First-principles data

Calculations on CaRuO3(O2) (space group C2/m) with r2SCAN meta-GGA yield a volume of 12.9 Å³/atom.

With GGA-PBEsol, we obtain for Fe5SiAs (space group P4/mmm) (-2% biaxial strain in the (001) plane) a volume of 11.9 Å³/atom.

With vdW-DF2, we obtain for FeRuRhGe (space group F-43m) a volume of 14.8 Å³/atom.

With MACE-MPA-0 (machine-learned potential), we obtain for AuCoS2 (space group P63/mmc) a volume of 17.2 Å³/atom.

Calculations on Mn$_{2}$Au$_{3}$Sb$_{3}$ (space group F-43m) with r²SCAN+rVV10 yield a volume of 22.4 Å³/atom.

Calculations on YRh$_{3}$Ge$_{2}$ (space group Imma) with r2SCAN meta-GGA yield a volume of 16.7 Å³/atom.

Calculations on TaRhCu4 (space group F-43m) with r2SCAN meta-GGA yield a volume of 12.6 Å³/atom.

Calculations on FeNi$_{2}$Au (space group R-3m) ((0001) in-plane biaxial strain of +0.75%) with GGA-PBEsol yield a volume of 12.7 Å³/atom.

Calculations on ScAuO2 (space group P63/mmc) (+1% biaxial strain in the (0001) plane) with PET-OMat-S (machine-learned potential) yield a volume of 14.4 Å³/atom.

Calculations on C$_{15}$H$_{12}$N$_{2}$O$_{2}$ (space group Cc) with r²SCAN+rVV10 yield a volume of 9.7 Å³/atom.

With HSE06 hybrid DFT, we obtain for Si$_{3}$Ge$_{7}$ (space group R3m) a volume of 22.0 Å³/atom.

With r2SCAN meta-GGA, we obtain for ZnGa$_{2}$SiO$_{6}$ (space group Cmcm) a volume of 10.1 Å³/atom.

With HSE06+D3, we obtain for Sr$_{4}$V$_{2}$O$_{4}$(Se$_{2}$O$_{5}$)(SeO$_{3}$)$_{4}$ (space group Fdd2) a volume of 14.4 Å³/atom. In the lab, it shows a volume of 14.90 Å³/atom (296 K, diffraction).

With MACE-MPA-0 (machine-learned potential), we obtain for Mg$_{3}$SnO (space group Pm-3m) a volume of 16.3 Å³/atom.

Calculations on NaAu$_{3}$Zr$_{2}$O$_{6}$ (space group C2/m) with r2SCAN meta-GGA yield a volume of 14.8 Å³/atom.

Calculations on BaCd2 (space group P6/mmm) with r2SCAN meta-GGA (remark: doubtful: it relaxed to a cell whose proportions differ from the given one's by over 8%) yield a volume of 33.6 Å³/atom.

Calculations on K$_{4}$CaSi$_{3}$O$_{9}$ (space group Ama2) with r2SCAN meta-GGA yield a volume of 14.7 Å³/atom.

Calculations on V$_{3}$Fe$_{8}$Ni$_{12}$B$_{6}$ (space group Fm-3m) with r2SCAN meta-GGA yield a volume of 9.9 Å³/atom.

Calculations on Zr2Nb7Pb (space group R-3m) with r2SCAN meta-GGA yield a volume of 19.5 Å³/atom.

With r²SCAN+rVV10, we obtain for C19H16ClRh (space group C2) a volume of 10.0 Å³/atom.

With r2SCAN meta-GGA, we obtain for V$_{5}$CrMn$_{4}$ (space group P4/mmm) a volume of 12.9 Å³/atom.

With r2SCAN meta-GGA, we obtain for SrLa2ZnO5 (space group Pnma) a volume of 15.5 Å³/atom.

With revPBE, we obtain for rock-salt CsH (space group Fm-3m) a volume of 36.1 Å³/atom. Experimentally, it has a volume of 32.40 Å³/atom (diffraction).

Calculations on SrHoNiH$_{5}$ (space group P2$_{1}$/m) with r2SCAN meta-GGA yield a volume of 11.0 Å³/atom.